Computed values

RbFeSe2 (space group C2/c) by r²SCAN+rVV10 -> volume 29 Å³/atom
strontium bromide (SrBr2) (space group Fm-3m), temperature: 300 by PET-OMAD, anharmonic (SCPH), static frequency at 300 K (on a structure that the potential relaxed and DFT didn't) -> static frequency of the lowest optical mode at Γ at 300 K by SCPH in a learned potential 94 cm⁻¹
CdAs2O6 (space group P-31m), +0.75% uniaxial strain along [0001] by PET-OMAD-S (machine-learned potential) -> energy relative to the unstrained cell 0.262 meV/atom, uniaxial stress, positive in tension 0.983 GPa
NaCd2InTe4 (space group I-4) by HSE06 hybrid DFT -> calculated least direct gap 1.60 eV
Tl2CuFeF6 (space group Fm-3m) by r²SCAN+rVV10 -> net moment 0.5 μB/atom
GaAl2N3 (space group I4/mmm), +3% uniaxial strain along [100], other dimensions held by PET-OMat-S (machine-learned potential) -> energy relative to the unstrained cell 11.90 meV/atom, uniaxial stress, positive in tension 13.95 GPa
cesium sulfate (Cs2SO4) (space group P6_3mc) by r²SCAN+rVV10 -> net moment 0.0 μB/atom
bunsenite (nickel oxide) by r²SCAN+rVV10 -> net moment 0.0 μB/atom
VWN2 (space group Pmm2), (001) plane strained biaxially by +1.6% by SevenNet-l3i5 (machine-learned potential) -> energy relative to the unstrained cell 9.085 meV/atom, mean in-plane stress, positive in tension 9.165 GPa
RbBr3 (space group P21) by r2SCAN meta-GGA -> energy of formation -1.1 eV/atom; vs experimental value: RbBr3 (Pnma): formation enthalpy = -100 kcal/mol (298 K)
fcc zirconium by DFT-LDA (remark: doubtful: it includes the strain energy of another functional's geometry) -> energy relative to the hcp structure 29.97 meV/atom
AlB2-type zirconium diboride, (10-10) plane strained biaxially by +0.5% by DFT (PBEsol) -> volume 10 Å³/atom; vs experimental value: unstrained ZrB2 (P6/mmm): volume = 10.18 Å³/atom (diffraction)